Simulation summary

formula	space group	case	functional	remark	result	observed
TiCrMn	Imma	-	r²SCAN	-	mean Bader basin volume V_Bader of Ti 10.6 Å3; mean Bader basin volume V_Bader of Cr 14.2 Å3; mean Bader basin volume V_Bader of Mn 15.2 Å3	-
Ba2Bi2O7	Imma	-	r2SCAN shifted to the HSE06 gap	-	n(0) 2.19; high-frequency dielectric constant ε∞ 4.81; 589 nm refractive index 2.46; static electronic birefringence 0.031; 589 nm birefringence 0.104; direct optical absorption onset E_onset at 1 μm⁻¹ 2.03 eV	-
Pd2Au3Sn2	C2/m	(010) surface, 3.5 Å film	HSE	doubtful: it includes the strain energy of another functional's geometry	E_surf 0.94 J/m^2	-
WAlSi2	P42/mnm	-	r²SCAN	-	net magnetic moment μ 0.00 Bohr magnetons per atom	-
YPtSb	F-43m	-	r²SCAN	-	average volume per atom 23.8 Å^3/atom	volume 23.05 Å³/atom (diffraction)
ordered Mg0.5Zn0.5S0.5Se0.5	Pmm2	biaxially strained by +1% in the (001) plane	PBEsol on HSE06 bands+SOC	-	isotropically averaged electron mobility μe at 300 K 329.9 cm²/(V s); average in-plane electron mobility at 300 K (strain plane) 328.8 cm²/(V s); μe at 300 K (⊥ strained plane) 332.2 cm²/(V s); μh (300 K, directional average) 27.49 cm²/(V s); average μh in the strain plane at 300 K 30.25 cm²/(V s); component of the hole mobility tensor normal to the strained plane at 300 K 21.96 cm²/(V s)	-
C	Fd-3m	P(C)–Si(C)	r²SCAN	-	transition level (-1/+1) above Ev 4.08 eV	-
Na2ZnSe2	Ibam	-	r²SCAN	-	ΔE_hull 6 meV atom⁻¹; crystal binding energy relative to isolated atoms 2.85 eV/atom; density ρ 3.79 g/cc	-
LaNi2SnSb	P4/nmm	119Sn Mössbauer spectrum	r²SCAN	-	Sn Mössbauer isomer shift with respect to CaSnO3 or SnO2 1.68 mm/s; nuclear quadrupole splitting of Sn -0.12 mm/s; principal component of the electric field gradient at the tin site 1.42 ×10²¹ V/m²; asymmetry parameter of the electric field gradient at Sn 0.00	-
Ti4ZnSnC2	P-6m2	-	r²SCAN	-	unscreened Drude plasma frequency ħω_p 3.44 eV; smallest principal Drude plasma energy ħω_p 1.35 eV; lowest plasmon energy 15.89 eV; −Re(ε)/Im(ε) at a wavelength of 633 nm 0.07; total solar absorptance of an opaque surface 46 %; luminous transmittance of a 10 nm thick film 30 %	-
Rb2Li14Pb3O14	Immm	N(O) defect, Wyckoff position 8l (0, 0.19, 0.37)	r2SCAN with HSE06 band edges	further charges may be stable	zero-phonon transition energy for hole capture by the q = -1 defect 1.92 eV; lattice reorganization energy λ (h⁺ capture, initial q = -1) 0.84 eV; mean phonon energy of the q → q + 1 hole-capture transition with q = -1 53 meV; Huang–Rhys factor (lower bound) for hole capture in the -1 charge state 15.8; classical barrier ΔEb for non-radiative hole capture in the -1 charge state 0.34 eV; luminescence band maximum for radiative capture of a hole by the defect with charge -1 1.08 eV	-
Rb2Te3	Pnma	-	r2SCAN+rVV10 shifted to the HSE06 gap	-	refractive index na at 589 nm 5.55; index of refraction along b at a wavelength of 589 nm 2.08; n (E ∥ c, λ = 589 nm) 4.28	-
Ag2AuGaF6	C2/m	-	r²SCAN	-	mn* at 5° to the bc-plane normal 0.53 m_0; electron effective mass along b 1.3 m_0; electron effective mass me* at 5° from c 2.1 m_0	-
a-Zn0.2Sn0.2O0.6	-	Zr(Sn) defect, ⟨…⟩ over sites	HSE	this method missed its lab check; a learned potential made the glass	vertical transition level (+1 → 0) relative to the valence band maximum 2.04 eV; Ec − E_vert(+1→0) 0.46 eV	-
ordered Ba0.5Sr0.5MnSnSb	Amm2	-	HISS	-	net magnetic moment μ 1.14 Bohr magnetons per atom	-
Sr2NiPdAl4	Amm2	-	r²SCAN	-	average volume per atom 21.7 Å^3/atom	-